Calculated properties

| Compound | Symmetry | System | lab value | Theory | Remark | Result |
|---|---|---|---|---|---|---|
| ReBi8As7S24 | P1 | - | - | r²SCAN+rVV10 | - | highest magnetic moment on any atom 1.04 μ_B; spontaneous magnetization 0.00 T; energy by which FM order is favored over the best competing order -3 meV per magnetic atom |
| CuAl0.233Sc0.767O2 | R-3m | substitutionally disordered alloy | - | hybrid DFT (HSE06) | - | calculated energy gap including spin-orbit interaction 3.53 eV; calculated smallest direct gap 3.64 eV; calculated band gap bowing parameter 0.79 eV |
| Sn2CoSc8 | Immm | - | - | DFT (r2SCAN) | - | density 4.50 g/cm^3 |
| Ta6Mo | I4/mmm | -4.5% biaxial strain in the (110) plane | - | DFT (r2SCAN) | - | calculated energy gap 0.0 eV |
| URbO3Cl | P21/m | +3% [100] uniaxial strain | - | DFT (r2SCAN) | - | E_strained − E_unstrained 2.362 meV per atom; axial stress under uniaxial loading (tensile positive) 1.171 GPa |
| Ag2Sr3 | R-3 | - | - | DFT (r2SCAN) | - | ωp (E ∥ a) 2.3 eV; plasma energy along the c axis 2.8 eV |
| MnAgSrCl6 | P-31c | - | - | r²SCAN+U+rVV10 | - | electric field gradient Vzz at Ag -0.43 ×10²¹ V/m²; silver electric field gradient (EFG) asymmetry parameter 0.00; electric field gradient Vzz at Sr 3.36 ×10²¹ V/m²; strontium electric field gradient (EFG) asymmetry parameter 0.00; magnitude of the Sr quadrupole coupling constant 24.8 MHz; highest zero-field quadrupole resonance frequency of the Sr nuclei 4.13 MHz |
| Ti8GeSi7 | P-1 | compare: mixture | - | LDA against the same mixture relaxed again | - | LDA decomposition energy (compound minus competing-phase mixture) 4 meV per atom |
| cubic gallium(III) phosphide | - | vacancy–Mg complex (V_Ga–Mg_Ga) | - | hybrid DFT (HSE06) | Mg_Ga–v_Ga(-1) can rearrange into a lower defect; Mg_Ga–v_Ga can rearrange into a lower defect; v_Ga can rearrange into a lower defect | binding energy (Mg_Ga^-1 + V_Ga^0 -> (Mg_Ga-V_Ga)^-1, positive if bound) 0.43 eV |
| HfCu2Se3 | C2/m | - | - | r²SCAN+SOC | The undoped crystal's own electrons and holes change the coefficient by 10 μV/K or more up to 10¹⁸ per cm³ at 600 K and up to 10¹⁹ at 900 K, and the second set's often at heavier doping and lower temperature too. Those values, of which some even have their sign reversed, hang on the gap, and on giving electrons and holes the same relaxation time. r2SCAN usually makes a gap too narrow | intrinsic Seebeck coefficient along the direction of highest electrical conductivity at 600 K -130 uV/K; intrinsic Seebeck coefficient along the direction of highest electrical conductivity at 900 K -148 uV/K; undoped Seebeck coefficient along the second-best conducting direction at 600 K -405 uV/K; undoped Seebeck coefficient along the second-best conducting direction at 900 K -260 uV/K |
| In3PtBa | P4/nmm | (100)-oriented surface, t_film = 7.2 Å | - | HSE12s | - | calculated energy gap 0.0 eV |
| NiNaCl4 | P-1 | - | - | r²SCAN+U+rVV10 shifted to the HSE06 gap | - | calculated offset of the absorption onset above the band gap 0.00 eV; photon energy at which the direct absorption coefficient reaches 10 μm⁻¹ 1.53 eV; η_max of an ideal 0.5 μm thick solar cell (direct transitions only) 33.2 % |
| LiAlI4 (lithium tetraiodoaluminate) | I-4 | under biaxial strain of -1% in the (100) plane | - | DFT (r2SCAN) | - | lowest q = 0 optical phonon frequency ν_opt (minus sign if imaginary) 30.86 cm-1 |
| K2PtBr6 (potassium bromoplatinate) | C2/m | - | K2PtBr6 (Fm-3m): volume 30.80 Å³/atom (diffraction) | r²SCAN+rVV10 | - | V/N 30 Å3/atom |
| In6HfSc5 | Immm | - | - | DFT (r2SCAN) | metallic, and in good metals electrons carry most of the heat | Pugh ratio (K/G) 1.62; longitudinal speed of sound 4.53 km/s; transverse speed of sound 2.63 km/s; mean sound velocity vm 2.92 km/s; ΘD 310 K; minimum lattice thermal conductivity 0.69 W/mK |
| GeHfO3 | Pm-3m | - | - | DFT (r2SCAN) | - | calculated direct gap Eg,dir 2.162 eV |
| Ru3HoB2 | P6/mmm | - | - | DFT (r2SCAN) | - | free-carrier plasma frequency 4.6 eV; root-mean-square Fermi velocity 0.42 ×10⁶ m/s; Fermi-level density of states g(EF) summed over spin 0.58 per eV per atom; electron–phonon mass-enhancement parameter λ 0.73; electron-phonon coupling parameter for transport 0.80; energy below which phonons contribute 50% of the transport coupling constant λtr 15 meV |
| Ga2MnSeS3 | P1 | - | - | DFT (r2SCAN) | without LO-TO splitting | highest optical phonon frequency at Γ 350 cm-1 |
| TlSrO3 | Pm-3m | - | - | DFT (PBEsol) | - | average DOS within approximately ±0.2 eV of the Fermi level 0.291 states/eV per atom; GH 47.67 GPa; Young's modulus (Voigt–Reuss–Hill average) 125.3 GPa; elastic constant C11 216.8 GPa; elastic constant C12 60.61 GPa; elastic constant C44 33.86 GPa |
| rock-salt InP | Fm-3m | +2.4% uniaxial strain along [110] | - | DFT (LDA) | doubtful | E_strained − E_unstrained 3.119 meV per atom |
| Cu2Al2SO3 | Pm | - | - | DFT (PBEsol) | doubtful: the cell and its end members may not have kept one structure | ΔH_mix relative to CuAlO2 (R-3m) and CuAlS2 (R-3m) 165.6 meV per atom |
| V2FeAgO7 | P-1 | at T = 300 K | - | r²SCAN+U | - | median mean free path of heat-carrying phonons 2.1 nm; median vg (heat carriers) 1.9 km/s; median lifetime of heat-carrying phonons 1.3 ps |
| Mg4RhPdGe2 | P-6m2 | - | - | DFT (r2SCAN) | - | ħω_p (intraband, unscreened) 4.76 eV; minimum principal-axis bare plasma energy ħω_p,min 0.89 eV; lowest plasmon energy ħω_pl 14.66 eV; plasmonic FOM (−Re ε/Im ε) at 633 nm 0.03; solar energy absorption of an opaque layer 44 %; daylight transmittance of a 10 nm film 29 % |
| beta′-molybdic oxide | P21/c | O vacancy (V_O), on the 4e position, fractional coordinates 0.21, 0.05, 0.5 | - | r²SCAN with HSE06 band edges | further charges may be stable | number of unpaired spins in charge state +2 0.00; number of unpaired spins in charge state +1 1 |
| PdRh9Mo2 | P4/mmm | - | - | DFT (r2SCAN) | - | Mo-4d N(EF) per eV per Mo atom 0.55; Rh-4d N(EF) per eV per Rh atom 0.74; Pd-4d N(EF) per eV per Pd atom 0.72 |
| Cu2Mg2Sr | I4/mmm | - | - | MS-PBEl | - | ΔEf -0.1 eV atom⁻¹ |
| chalcopyrite magnesium germanium phosphide | - | under biaxial strain of -2% in the (100) plane | - | DFT (r2SCAN) | - | lowest q = 0 optical phonon frequency ν_opt (minus sign if imaginary) 110.8 cm-1 |
| Ti2Fe4O9 | P1 | - | - | r²SCAN+U | - | opposite-spin valence band edge below the VBM 0.05 eV; opposite-spin conduction band edge above the CBM 0.29 eV |
| TaW2Mo | Immm | at 8 GPa | - | hybrid DFT (HSE06) | - | lowest q = 0 optical phonon frequency ν_opt (minus sign if imaginary) 163.7 cm-1 |
| ScHgCsF6 | P312 | - | - | DFT (r2SCAN) | - | hole eff. mass (ab plane) 9.6 m₀; effective mass of holes in the c direction 42 m₀ |
| AlGa2P2As | P3m1 | +3.6% equibiaxial strain in (0001), other strain components zero | - | PBEsol+D3(BJ) | - | calculated direct gap Eg,dir 0.871 eV |
| Sr3Al4Ge2 | P-62m | - | - | DFT (r2SCAN) | - | lightness (L*) 81; a* coordinate in CIELAB color space -2; color parameter b* 2; chroma (C*ab) 2 |